Simulation summary

[GGA-PBEsol] rock-salt RbBr [Fm-3m]: Hill shear modulus = 6.94 GPa, VRH Young's modulus = 17.86 GPa, C11 = 33.44 GPa, C12 = 4.13 GPa, C44 = 3.99 GPa [experimental value: shear modulus = 6.5 GPa (polycrystal, 298 K), Young's modulus = 16.71 GPa (NaCl structure, polycrystal, 298 K, Voigt-Reuss-Hill average of single-crystal constants, from single-crystal elastic constants), C11 = 31.7 GPa (rock-salt, single crystal, 300 K), C12 = 4.74 GPa, C44 = 3.84 GPa (NaCl type, single crystal, 298 K)]
[MACE-MPA-0 (machine-learned potential)] CsCl-type CaCd: Hill shear modulus = 17.75 GPa, VRH Young's modulus = 43.75 GPa, C11 = 42.20 GPa, C12 = 19.74 GPa, C44 = 24.13 GPa, VRH Poisson's ratio = 0.232
[PET-OMAD-S (machine-learned potential)] Heusler LuNi2Sn [No. 225]: Hill shear modulus = 43.34 GPa, VRH Young's modulus = 116.7 GPa, C11 = 171.9 GPa, C12 = 103.1 GPa, C44 = 50.57 GPa, VRH Poisson's ratio = 0.346
[SevenNet-0 (machine-learned potential)] LiAgS [I4/mmm]: Hill shear modulus = 7.25 GPa, VRH Young's modulus = 20.18 GPa, C11 = 45.86 GPa, C12 = 40.58 GPa, C13 = 16.76 GPa, C33 = 44.20 GPa
[PET-OMAD-S (machine-learned potential)] Au [Fm-3m], at 3 GPa: Hill shear modulus = 21.14 GPa, VRH Young's modulus = 60.98 GPa, C11 = 194.4 GPa, C12 = 167.7 GPa, C44 = 28.77 GPa, VRH Poisson's ratio = 0.443 [experimental value: Au (Fm-3m) at ambient pressure: Young's modulus = 78 GPa (isotropic), Poisson's ratio = 0.41 (293 K); Au (fcc, Fm-3m) at ambient pressure: shear modulus = 27 GPa, C11 = 191 GPa, C12 = 157 GPa, C44 = 41.5 GPa (single crystal, 298 K)]
[PET-OMAD-S (machine-learned potential)] AlB2N3 [No. 36]: Hill shear modulus = 201.1 GPa, VRH Young's modulus = 490.0 GPa, highest Γ-point phonon frequency of the simulation cell = 997.3 cm⁻¹, excess enthalpy over a mechanical mixture of P63mc AlN and P63mc BN = 152.1 meV atom⁻¹, VRH Poisson's ratio = 0.218, empirical Vickers hardness estimate = 30.37 GPa
[GGA-PBEsol] In4SbP3 [No. 215]: Hill shear modulus = 27.55 GPa, VRH Young's modulus = 71.42 GPa, highest Γ-point phonon frequency of the simulation cell = 295.6 cm⁻¹, excess enthalpy over a mechanical mixture of F-43m InP and F-43m InSb = 41.39 meV atom⁻¹, VRH Poisson's ratio = 0.296, empirical Vickers hardness estimate = 4.159 GPa
[GGA-PBEsol] MgZnSSe [R3m]: Hill shear modulus = 21.91 GPa, VRH Young's modulus = 58.58 GPa, C11 = 94.13 GPa, C12 = 42.61 GPa, C13 = 39.02 GPa
[GGA-PBEsol] LiAlO2 (lithium aluminate) [No. 141]: Hill shear modulus = 132.3 GPa, VRH Young's modulus = 311.6 GPa, C11 = 333.9 GPa, C12 = 119.5 GPa, C13 = 94.23 GPa
[GGA-PBEsol] rock-salt LiCl [Fm-3m]: Hill shear modulus = 23.88 GPa, VRH Young's modulus = 58.48 GPa, C11 = 64.08 GPa, C12 = 21.02 GPa, C44 = 25.59 GPa, VRH Poisson's ratio = 0.224 [experimental value: shear modulus = 20.04 GPa (rock salt, 300 K, Hill average of measured single-crystal constants, ultrasonic pulse), Young's modulus = 47.97 GPa (NaCl structure, polycrystal, 298 K, Voigt-Reuss-Hill average of single-crystal constants, from single-crystal elastic constants), C11 = 49.3 GPa (at room temperature, on a single crystal), C12 = 23.1 GPa (single crystal, 295 K), C44 = 24.6 GPa (rock-salt, single crystal, 298 K), Poisson's ratio = 0.248 (rock salt, 295 K, Hill average of measured single-crystal constants, ultrasonic pulse)]
[GGA-PBEsol] vacancy-ordered double perovskite cesium hexachloroplatinate: Hill shear modulus = 6.92 GPa, VRH Young's modulus = 17.41 GPa, C11 = 19.39 GPa, C12 = 8.34 GPa, C44 = 8.04 GPa
[PET-OMAD-S (machine-learned potential)] θ-Al2Cu: Hill shear modulus = 35.32 GPa, VRH Young's modulus = 94.92 GPa, C11 = 150.8 GPa, C12 = 76.48 GPa, C13 = 75.61 GPa, C33 = 154.9 GPa [experimental value: shear modulus = 41.4 GPa (4.2 K, ultrasonic pulse-echo), Young's modulus = 109.9 GPa (theta phase, 4.2 K, pulse-echo-overlap ultrasound)]
[GGA-PBEsol] MgGa2GeN4 [No. 82]: Hill shear modulus = 94.44 GPa, VRH Young's modulus = 240.0 GPa, C11 = 242.7 GPa, C12 = 139.9 GPa, C13 = 137.9 GPa
[PET-MAD-S 1.6 (machine-learned potential)] KTaSe3 [No. 221]: Hill shear modulus = 36.03 GPa, VRH Young's modulus = 92.66 GPa, C11 = 146.9 GPa, C12 = 34.66 GPa, C44 = 26.58 GPa, VRH Poisson's ratio = 0.286
[PET-OMAD-S (machine-learned potential)] wurtzite gallium nitride: Hill shear modulus = 102.4 GPa, VRH Young's modulus = 258.8 GPa, C11 = 333.5 GPa, C12 = 130.2 GPa, C13 = 86.33 GPa, C33 = 366.8 GPa [experimental value: shear modulus = 121 GPa (hexagonal, Voigt average of measured single-crystal stiffnesses), Young's modulus = 295 GPa (nanoindentation), C11 = 390 GPa (wurtzite, single crystal, bulk), C12 = 141 GPa (wurtzite, 300 K), C13 = 106 GPa (wurtzite), C33 = 390 GPa (wurtzite, 298 K)]
[SevenNet-0 (machine-learned potential)] MgCd2Zn3O6 [R3]: Hill shear modulus = 31.11 GPa, VRH Young's modulus = 85.40 GPa, highest Γ-point phonon frequency of the simulation cell = 528.7 cm⁻¹, excess enthalpy over a mechanical mixture of P3m1 MgZnO2 and P3m1 CdZnO2 = -0.046 meV atom⁻¹, VRH Poisson's ratio = 0.372, polycrystalline longitudinal sound velocity = 5.316 km s⁻¹